- AlTi₂O₅ [Cmcm]: r2SCAN meta-GGA Al–O nearest-neighbor distance 1.84 angstrom, Ti–O nearest-neighbor distance 1.87 angstrom
- KSnSbTe₃ [P2₁/m]: r2SCAN+rVV10 distance to the convex hull 24 meV/atom, cohesive energy (E_coh) 2.93 eV atom⁻¹, calculated density 5.05 g cm⁻³, heat of formation with spin-orbit effects included -0.474 eV atom⁻¹
- lanthanum silver oxysulfide [P4bm]: r2SCAN meta-GGA oxygen 2p occupation number per atom 4.7, occupied O 2p band center relative to the valence band maximum -2.56 eV, sulfur 3p occupation number per atom 4.9, occupied S 3p band center relative to the valence band maximum -2.22 eV
- Ta₅GaP₂ [I4/mcm]: r2SCAN meta-GGA Ta–P nearest-neighbor distance 2.54 angstrom, Ta–Ga nearest-neighbor distance 2.77 angstrom
- ordered Mg₀.₇₅Zn₀.₂₅Se [Cm]: MACE-MPA-0 (machine-learned potential) Debye temperature (elastic) 256.7 K
- B4 magnesium selenide, (10-10)-oriented surface: the study of adsorption in HSE06+D4 (starting from r2SCAN's structures) adsorption energy of hydrogen from HSE06 with the D4 dispersion correction 1.82 eV
- diaspore (aluminium oxide hydroxide) [Pnma], conduction electrons: r2SCAN with spin–orbit coupling max. power factor/τ (T = 600 K) 7.4 ×10¹⁰ W/(m K² s), max. power factor/τ (T = 900 K) 13 ×10¹⁰ W/(m K² s)
- thenardite-type cadmium orthosilicate, (111)-oriented surface: band alignment (HSE06, as a correction to r2SCAN) barrier height for electron injection from InP (HSE06) 1.16 eV, HSE06 VBO for holes coming from InP 0.70 eV, HSE06 limiting barrier height from InP at the most stable surface 0.70 eV
- Sr2PdAuIn4 [Amm2]: r2SCAN meta-GGA plasma frequency ωp 4.27 eV, root-mean-square Fermi velocity 6.79 ×10⁵ m/s, figure of merit ρ0λ 19.8 ×10⁻¹⁶ Ω m², smallest intraband plasma frequency 3.88 eV, largest intraband plasma frequency 4.46 eV, ρλ product along the best axis 17.8 ×10⁻¹⁶ Ω m²
- SrLaMnTaO₆ [Pc]: r2SCAN+U Ta–O nearest-neighbor distance 1.97 angstrom, Mn–O nearest-neighbor distance 2.17 angstrom, La–O nearest-neighbor distance 2.39 angstrom, Sr–O nearest-neighbor distance 2.49 angstrom
- Sr₃Au₂In [P4/mmm]: r2SCAN meta-GGA bare Drude plasma energy 4.78 eV, unscreened plasma energy (minimum over polarisation directions) 3.80 eV, lowest plasmon frequency 9.90 eV, localized surface plasmon resonance quality factor −ε1/ε2 at 633 nm 0.97, percentage of solar radiation absorbed by an opaque slab 35 %, fraction of daylight transmitted by a 10-nm-thick film 54 %
- SiC [Pnnm], at 6 GPa: DFT-LDA cell volume per atom 10 Å^3/atom [experiment: SiC (R3m) at ambient pressure: volume = 10.33 Å³/atom (diffraction)]
- HfZr₂O [Pnna], (113)-oriented surface: r2SCAN meta-GGA specific surface energy 1.9 J m-2
- Hf₂NbIn [P4/mmm]: r2SCAN meta-GGA E_form -0.2 eV atom⁻¹
- Zn₃S₂Te [I-4m2]: DFT-LDA (remark: doubtful) hole effective mass (harmonic mean over directions) 0.267 mₑ
- Ba₂Cu₂O₅ [Pna2₁], (100)-oriented surface, outermost layer O (out of BaO), subsurface Cu, Ba (out of BaO) and O: r2SCAN meta-GGA energy of filled surface states above the top of the valence band 0.56 eV, isotropic part of the surface stress tensor (positive for tension) 1.0 N/m
- beta-trisilicon tetranitride: HSE06 hybrid DFT HSE06 lattice thermal conductivity in the a direction at 300 K from the phonon BTE 137.84 W m⁻¹ K⁻¹, HSE06-BTE κl ∥ b at 300 K 137.84 W m⁻¹ K⁻¹, HSE06 κph(300 K) along the crystallographic c axis from the Peierls–Boltzmann equation 325.13 W m⁻¹ K⁻¹, phonon mean free path at 50% cumulative lattice thermal conductivity at 300 K (BTE, HSE06) 239.4 nm, direction-averaged LTC in the isotopically pure limit at 300 K (phonon BTE at the HSE06 level) 210.81 W m⁻¹ K⁻¹, fractional four-phonon scattering rate Γ4/Γ_tot of heat-carrying phonons at 300 K from the HSE06 Boltzmann transport equation (BTE) 1.9 % [experiment: thermal conductivity = 69 W/(m K) (in the basal plane, 300 K), thermal conductivity = 180 W/(m K) (along c, 300 K)]
- W₂₅O₇₅ glass (at.%), holes trapped by the film itself, mean over sites: HSE06 hybrid DFT (remark: this method missed its lab check; a learned potential made the glass; only 1 of 6 sites gave a value) vertical (Franck–Condon) +2 → +1 transition level above the VBM 3.55 eV, vertical trap depth below the conduction band edge for q = +2 → +1 0.05 eV
- barium diselenide [C2/c], S atom occupying a Se lattice site: r2SCAN+rVV10 with HSE06 band edges (remark: further charges may be stable) trap level Et − Ev (0/+) 0.02 eV, trap depth Ec − Et (0/+) 1.62 eV
- CrAm2SbO7 [Imma]: r2SCAN+U Sb–O nearest-neighbor distance 1.98 angstrom, Cr–O nearest-neighbor distance 2.03 angstrom, Am–O nearest-neighbor distance 2.22 angstrom
- Ba2In4Sn3Ge [P-4m2]: r2SCAN meta-GGA barium 5p occupation number per atom 6.0, occupied Ba 5p band centre relative to EF -14.62 eV, indium 5s occupation number per atom 1.2, occupied In 5s band centre relative to EF -5.74 eV, indium 5p occupation number per atom 2.1, occupied In 5p band centre relative to EF -3.62 eV
- K₂UAsS₅ [Cmc2₁]: r2SCAN+rVV10 magnitude of ms(U) with SOC 1.04 μ_B
- Pu₂Br₄Cl [R-3m]: r2SCAN+rVV10 magnitude of ms(Pu) with SOC 4.94 μ_B, net spin magnetisation including spin-orbit coupling 10.73 μB per formula unit
- BaSeS [Cccm]: r2SCAN+rVV10 bulk modulus B 45 GPa
- Ba₂Au₂Sn₃ [Cmcm]: r2SCAN meta-GGA real part of the dielectric function at 633 nm 2.5, optical dielectric constant (imaginary part, 633 nm) 19
- Mo2WPt6Cu3 [Cmmm]: MS0 theoretical Eg 0.0 eV
- CaPtInGa [C2/m]: r2SCAN meta-GGA plasma frequency ωp 4.66 eV, root-mean-square Fermi velocity 6.59 ×10⁵ m/s, figure of merit ρ0λ 15.8 ×10⁻¹⁶ Ω m², smallest intraband plasma frequency 3.87 eV, largest intraband plasma frequency 5.24 eV, ρλ product along the best axis 12.9 ×10⁻¹⁶ Ω m²
- ScAlF₆ [Fm-3m], hole-type charge carriers: HSE06 with spin–orbit coupling max. power factor/τ (T = 300 K) 38 ×10¹⁰ W/(m K² s), max. power factor/τ (T = 600 K) 55 ×10¹⁰ W/(m K² s), max. power factor/τ (T = 900 K) 60 ×10¹⁰ W/(m K² s)
- 2H-aluminum monophosphide, -0.75% biaxial strain in the (0001) plane: GGA-PBEsol average electron effective mass 0.32 mₑ
- Ca2Mg4Zn3 [C2/m]: r2SCAN meta-GGA elastic modulus c46 4.7 GPa
- Sc4Pd3Al [P4/mmm]: r2SCAN meta-GGA C_abs/V of a small sphere in water (400–700 nm) 26 μm²/μm³, C_abs/V of a small sphere in water (700–1350 nm) 7.5 μm²/μm³
- Au2Ge [Fm-3m]: BLYP elastic stiffness constant C44 2.55 GPa, Poisson's ratio νH in the Hill approximation 0.473, polycrystalline P-wave velocity 2.321 km/s, S-wave velocity of the polycrystalline material 0.521 km/s, Debye temperature (elastic) 63.18 K